Calculated properties

Formula	Symmetry	Case	Theory	Remark	Result	experiment
AgCeH2Br8	P-1	-	HSE06	-	computed band gap 1.14 eV	-
Mg4Ca3	I4/mmm	-	r2SCAN	metallic, and in good metals electrons carry most of the heat	bulk over shear modulus 1.50; longitudinal sound speed 5.50 km/s; transverse sound speed 3.27 km/s; mean sound speed 3.62 km/s; Debye temperature 346 K; minimum lattice thermal conductivity 0.69 W/(m K)	-
SrRbCsI4	I4mm	-	HSE06	-	computed band gap 4.57 eV	-
TaNb2WSe8	Pmm2	-	r²SCAN+D3(BJ)	-	density of states within about 0.4 eV of the Fermi level 0.534 states/eV per atom	-
defect chalcopyrite mercury indium selenide	-	at the r2SCAN+rVV10 geometry	G0W0@HSE06	-	computed band gap 1.83 eV	band gap = 1.58 eV (experimental column of Table 2)
AlNaFr2F6	R-3m	-	r²SCAN+SOC	-	valence spin splitting 0.00 meV; valence spin splitting coefficient α 0.00 eV Å; conduction spin splitting 0.00 meV; conduction spin splitting coefficient α 0.00 eV Å	-
BeCu deposited on 6H-SiC(000-1)	-	-	r²SCAN with HSE06 band edges	this method failed its lab check	electron barrier 1.76 eV; hole barrier 1.14 eV	-
FeRh4Zn2Si	P4/mmm	-	r2SCAN	-	states at the Fermi level per eV per atom of its element (Fe 3d) 0.23; states at the Fermi level per eV per atom of its element (Rh 4d) 0.17; states at the Fermi level per eV per atom of its element (Zn 3d) 0.007; states at the Fermi level per eV per atom of its element (Si 3p) 0.091	-
Cd2Sm	P6/mmm	-	r2SCAN	-	resistivity times mean free path along worst axis 17.2 ×10⁻¹⁶ Ω m²; spin polarisation of current 9 %	-
Nb5Si3B	P63/mcm	(11-22) surface	r2SCAN	-	work function 4.20 eV	-
SrZrPt2	P4/mmm	-	HSE06	-	lowest optical phonon at the zone centre (negative if imaginary) 69.61 cm⁻¹	-
AuNiSe4	P2/m	-	r2SCAN	-	site moments (Ni) 0.87 μB	-
ordered Hf0.5Zr0.5O2	Pc	(O_i + O_i) complex, chemically ordered alloy	HSE06	O_i–O_i(-4) may not be converged	net spin moment (charge -4) 0 μB	-
HgYCsF6	P312	[0001] axis strained uniaxially by -1%	PBEsol	-	energy relative to the unstrained cell 0.095 meV/atom; uniaxial stress, positive in tension -0.137 GPa	-
NiIr2Ti3Si3	P-62m	-	MACE-MPA-0 (machine-learned potential)	-	volume 14.0 Å³ per atom	-
tetragonal LuVO4(100) with an orthorhombic Fe3Al2Si4(001) overlayer	-	-	r²SCAN+rVV10	this method failed a lab check: work of separation	work of separation 1.70 J/m²	-
calcium fluoride	Fm-3m	(O_F + F_i) complex	r2SCAN	O_F–F_i(+2) has rearranged away from the named sites; O_F–F_i(+1) has rearranged away from the named sites	transition level above valence band (+2/+1) -0.80 eV	-
ordered Au2In0.5Ga0.5Bi	P2/m	-	r2SCAN	-	colour CIELAB (L*) 89; colour CIELAB (a*) 4; colour CIELAB (b*) 1; colour CIELAB (C*) 4	-
NiMgLa2O6	R-3	point defect V_Ni	r²SCAN with HSE06 band edges	further charges may be stable	emission width at 300 K (electron capture at charge -1) 0.45 eV	-
Y6GeSi2S3	C2/m	-	r2SCAN	-	mean Bader basin volume (Y) 15.8 Å³; mean Bader basin volume (Ge) 33.2 Å³; mean Bader basin volume (Si) 33.1 Å³; mean Bader basin volume (S) 29.1 Å³	-
ErPdSb	F-43m	holes	HSE06	-	highest power factor over relaxation time (300 K) 7.9 ×10¹⁰ W/(m K² s); highest power factor over relaxation time (600 K) 21 ×10¹⁰ W/(m K² s); highest power factor over relaxation time (900 K) 36 ×10¹⁰ W/(m K² s)	-
Ga4CdP4S	R3m	at T = 600 K	r2SCAN	-	frequency below which heat is carried in 100 nm grains (50%) 90 cm-1; frequency below which heat is carried in 100 nm grains (90%) 153 cm-1	-
YB	Cmcm	-	r2SCAN	-	resistivity at 300 K 22.0 μΩ cm	-
Cu4MnSc	F-43m	-	r2SCAN	-	field gradient Vzz (Sc) 0.00 ×10²¹ V/m²; field gradient Vzz (Mn) 0.00 ×10²¹ V/m²; field gradient Vzz (Cu) -3.55 ×10²¹ V/m²; field gradient's asymmetry (Cu) 0.00; quadrupole coupling size (Cu) 18.9 MHz; highest NQR line (Cu) 9.43 MHz	-